Simulation summary

Task: estimate the r2SCAN+U result for TlCrO3 in Pnma.
Answer: closest Cr–O contact distance 1.99 Å and closest Tl–O contact distance 2.23 Å

Task: estimate the r2SCAN+rVV10 result for Cu3SnO5 in Cm.
Answer: formation enthalpy -1.00 eV per atom

Task: estimate the r2SCAN result for InLaP₂Pd₅ in P4/mmm.
Answer: ε2^inter(3 eV) 8.9 and ε2^inter(5 eV) 6.7

Task: estimate the vdW-DF3-opt1 result for Ru₂WZn in Fm3̄m (at 2.5 GPa).
Answer: lowest optical-branch frequency at the BZ center (negative for an imaginary mode) 139.0 cm⁻¹

Task: estimate the r2SCAN with HSE06 band edges result for hydrogen in an interstitial position in scheelite LuO₄V (in the growth that favours it most).
Answer: defect formation energy E^f for a mid-gap Fermi level 0.42 eV

Task: estimate the HSE06 result for the (100) surface of Ba₃GeO₅ in I4/mcm (outermost layer Ba, subsurface 2 O, from the bulk band edges).
Answer: E_vac − E_CBM -1.94 eV

Task: estimate the r2SCAN result for AuBiS₂ in R3̄m (+1.5% biaxial strain in the (0001) plane) (remark: without LO-TO splitting).
Answer: ω_max(Γ) 389 cm⁻¹

Q: What does r2SCAN give for AmO₆RuSr₂ in P2₁/c?
A: The mean Bader effective charge QB of Sr is 1.62 e, the mean Bader effective charge QB of Am is 2.18 e, the mean Bader effective charge QB of Ru is 1.93 e and the mean Bader effective charge QB of O is -1.22 e.

Q: What does r2SCAN+rVV10 give for ZnN2H4Te in P21?
A: The dE_g/dP is 151 meV/GPa, the calculated volume deformation potential of the band gap aV is -3.35 eV, the calculated change in the smallest direct energy gap per unit volumetric strain is -3.35 eV and the bulk modulus B is 22.2 GPa.

Q: What does r2SCAN+rVV10 give for Ba₂GaPPdSi in Pmm2?
A: The crystallographic density Dx is 5.60 g/cm^3, the energy relative to competing phases is 56 meV/atom, the crystal binding energy relative to isolated atoms is 4.24 eV per atom and the total density of states (TDOS) at EF is 0.29 per eV per atom.

When BiI3 (R-3) is measured, the bulk modulus is 14 GPa (trigonal layered R-3, synchrotron XRD in diamond anvil cell).
Task: estimate the r2SCAN+rVV10 result for rhombohedral BiI3 in R-3.
Answer: K0 12 GPa

Q: What does r2SCAN+U and HSE06 give for Fe₃MnTe₄ in Cm?
A: The C44 is 15.3 GPa, the C55 is 16.1 GPa, the C66 is 8.0 GPa, the C15 is -1.1 GPa, the C25 is 0.2 GPa and the C35 is -0.4 GPa.

Q: What does HSE06 give for RbSiO in I4/mmm?
A: The calculated E_gap is 0.00 eV.

Task: estimate the r2SCAN result for AgO₄P in C2/c.
Answer: K0 32 GPa

Task: estimate the r2SCAN result for AgAs₂Ga₃Se₂ in P4̄m2 (at 300 K).
Answer: intragranular κ_lat along the a axis (grain size 100 nm) 2.4 W/(m K), single-grain lattice thermal conductivity κl (b axis, 100 nm grain) 2.4 W/(m K) and lattice thermal conductivity along the c axis within a single 100 nm grain 0.57 W/(m K)

Q: What does r2SCAN give for IrRh₂Zn₅ in I4/mmm?
A: The shear modulus is 72.6 GPa, the Young's modulus is 193 GPa, the lateral contraction ratio ν is 0.33, the crystallographic density Dx is 11.2 g/cm^3, the bulk modulus B is 185 GPa and the AU is 1.8.

Q: What does r2SCAN give for ordered TiMnRhGe₀.₅Si₀.₅ in P4̄m2?
A: The energy above the convex hull is 115 meV/atom, the crystal binding energy relative to isolated atoms is 5.03 eV per atom and the crystallographic density Dx is 8.29 g/cm^3.

Q: What does r2SCAN give for Ba₂F₈Po in Imm2?
A: The energy separation between the two highest valence bands is 0.56 eV.

Q: What does r2SCAN give for AgTi₂V in P4/mmm?
A: The electric field gradient Vzz at Ti is 0.61 ×10²¹ V/m², the ηQ(Ti) is 0.00, the size of the Ti NMR quadrupolar coupling CQ is 3.66 MHz, the highest Ti NQR frequency is 0.784 MHz, the electric field gradient Vzz at V is 5.45 ×10²¹ V/m² and the ηQ(V) is 0.00.

Task: estimate the r2SCAN+rVV10 result for Zr₃GeO₈ (001) on t-ZrO₂ (001).
Answer: work of separation W_sep 3.33 J m⁻², shortest interfacial contact distance 2.13 Å and interface dipole (ID) -0.209 eV

Q: What does r2SCAN+rVV10 give for Si2BP in I-42d?
A: The formation enthalpy is -0.21 eV per atom.

Task: estimate the r2SCAN result for NaHg2O2I in P6222 (at 300 K).
Answer: κL,a 3.1 W/(m K), phonon thermal conductivity along b 3.1 W/(m K) and LTC along the c-axis 1.2 W/(m K)

Experimentally, O2Si (P42/mnm) has an optical gap of 8.75 eV (single crystal, 290 K, optical absorption threshold). Experimentally, O2Si (amorphous) has a band gap of 9.1 eV.
Task: estimate the HSE06 result for low tridymite (O₂Si) in Cc.
Answer: calculated smallest direct gap 7.52 eV and calculated Eg^SOC 7.52 eV

Q: What does r2SCAN+rVV10 give for ErNiSb (110) on ZnSiAs₂ (110)?
A: The work of separation W_sep is 1.49 J m⁻², the shortest interfacial contact distance is 2.20 Å and the interface dipole (ID) is -1.09 eV.

Q: What does r2SCAN give for C₂DyFe in Amm2?
A: The resistivity–mean free path product along the worst axis is 118 ×10⁻¹⁶ Ω m².

Task: estimate the r2SCAN result for BaCaCoN₂ in C2/m.
Answer: formation enthalpy -0.66 eV per atom

Q: What does HSE06 give for AgF₄Mn in P2₁/c?
A: The maximum absolute local magnetic moment on Mn (atomic-sphere integration) is 3.30 μ_B.

Task: estimate the r2SCAN result for CLa₃Mg in Pm3̄m.
Answer: D(EF) 1.33 per eV per atom

Q: What does r2SCAN+rVV10 give for GeY₂ in Cmcm?
A: The shear modulus is 38 GPa and the Young's modulus is 95 GPa.

Task: estimate the r2SCAN+U+rVV10 result for Br₆KLiMn in P312.
Answer: electric field gradient Vzz at Br 42.7 ×10²¹ V/m², ηQ(Br) 0.16, size of the Br NMR quadrupolar coupling CQ 318 MHz and highest Br NQR frequency 160 MHz

Q: What does r2SCAN with spin–orbit coupling give for C5H5N9O6 in P-1?
A: The spin splitting ΔEVB is 0.00 meV, the linear-in-k valence-band spin-splitting parameter is 0.00 eV Å, the conduction-band spin splitting is 0.00 meV and the spin-splitting parameter α of the conduction band is 0.00 eV Å.

Q: What does r2SCAN give for the (10-13) surface of Fe2Co3Ge in P-3m1?
A: The surface energy γ is 2.27 J m⁻².